diiron boride [I4/mcm] by r2SCAN+rVV10 => density of states within about 0.2 eV of the Fermi level 0.474 states/eV per atom, spin polarisation near the Fermi level -51.65 %, largest spin moment on one atom 2.431 μB [measured: ordered moment 1.9 μB (tetragonal CuAl2-type, for Fe)]
Y2TeS [R3m] by HISS (remark: doubtful: the average over energy may be far from the value at the Fermi level itself, and can even change the other way) => density of states within about 0.2 eV of the Fermi level 0.136 states/eV per atom
La2GaAl2Pb [P-6m2] by DFT-LDA => density of states within about 0.2 eV of the Fermi level 0.458 states/eV per atom
LuGa2Al2 [I4/mmm] by r2SCAN-L => density of states within about 0.2 eV of the Fermi level 0.385 states/eV per atom
Ti2BN(100) surface [Cmcm], 7.8 Å film by hybrid DFT (HSE06) => density of states within about 0.2 eV of the Fermi level 0.318 states/eV per atom
NiCe [Cmcm] by PBEsol+SOC => density of states within about 0.2 eV of the Fermi level 2.701 states/eV per atom, mean Fermi velocity 1.208 10⁵ m/s
CoMo4Ti5 [P4/mmm] by AM05 => density of states within about 0.2 eV of the Fermi level 1.386 states/eV per atom, spin polarisation near the Fermi level -1.59 %, largest spin moment on one atom 0.497 μB
trinickel silicide [Fm-3m] by PBEsol+SOC => density of states within about 0.2 eV of the Fermi level 0.663 states/eV per atom
KSe8 [I4/mmm] by AM05 => density of states within about 0.2 eV of the Fermi level 0.532 states/eV per atom
Ti3SiO(110) surface [Cmcm], 9.0 Å film by hybrid DFT (HSE06) => density of states within about 0.2 eV of the Fermi level 0.443 states/eV per atom
ZnSr2Ba2 [I4/mmm], +0.75% uniaxial strain along [100] by DFT-LDA => density of states within about 0.2 eV of the Fermi level 1.228 states/eV per atom
NiNb5 [Cmmm], +2% uniaxial strain along [001] by SOGGA => density of states within about 0.2 eV of the Fermi level 1.033 states/eV per atom
MoZr3Si2Ge2 [Pmm2] by DFT (r2SCAN) => density of states within about 0.2 eV of the Fermi level 0.526 states/eV per atom
AlCu4Y5(110) surface [P4/mmm], 9.7 Å film by DFT (PBEsol) => density of states within about 0.2 eV of the Fermi level 0.856 states/eV per atom
CuRuCaSi2 [I-4m2] by DFT (r2SCAN) => density of states within about 0.2 eV of the Fermi level 0.521 states/eV per atom
SnPt2U [P63/mmc] by DFT (r2SCAN) => density of states within about 0.2 eV of the Fermi level 1.161 states/eV per atom, spin polarisation near the Fermi level 38.64 %, largest spin moment on one atom 1.897 μB